Q: What does hybrid DFT (HSE06) give for trigonal Cs2H3Rb (P-3m1)?
A: The calculated E_gap is 3.34 eV.

Q: What does hybrid DFT (HSE06) give for tetragonal Al2Cu2HfZn2Zr (P-4m2)?
A: The calculated E_gap is 0.00 eV.

Q: What does r2SCAN+SOC give for monoclinic CdPbSe4Sn2 (P2/m) (+1.5% strain along [100], no Poisson relaxation)?
A: The calculated E_gap is 0.00 eV.

Task: estimate the DFT-PBEsol result for rhombohedral Hg6S2Se5Zn (R3m) (sheared by +1.12% between the [0001] and [1-100] axes).
Answer: calculated E_gap 0.00 eV

Task: estimate the hybrid DFT (HSE06) result for luzonite-type As4Ga3In.
Answer: calculated E_gap 1.00 eV
When In0.25Ga0.75As (alloy, F-43m) is measured, the band gap is 1.18 eV (film, strained on GaAs, optical measurement).

Task: estimate the hybrid DFT (HSE06) result for monoclinic AgO3Te (P21/m).
Answer: calculated E_gap 2.69 eV

Task: estimate the hybrid DFT (HSE06) result for orthorhombic FrZnCmTe3 (Cmcm).
Answer: calculated E_gap 2.16 eV

Task: estimate the rVV10 result for monoclinic C6H3Cl2NO2 (P21/m) (under 6 GPa).
Answer: calculated E_gap 1.52 eV

Task: estimate the PBEsol+SOC result for tetragonal AsPaTe (P4/nmm).
Answer: calculated E_gap 0.00 eV

Q: What does hybrid DFT (HSE06) give for NiRuTe4 (P21/c)?
A: The calculated E_gap is 0.32 eV.

Q: What does hybrid DFT (HSE06) give for rhombohedral GeLi3O8Rh3 (R-3m)?
A: The calculated E_gap is 3.26 eV.

Q: What does r2SCAN-L give for Nb3Rh (Pm-3n) (+0.75% biaxial strain in the (001) plane)?
A: The calculated E_gap is 0.00 eV.
In the lab, unstrained Nb3Rh (Pm-3n) shows a band gap of 0 eV (a metal, no gap).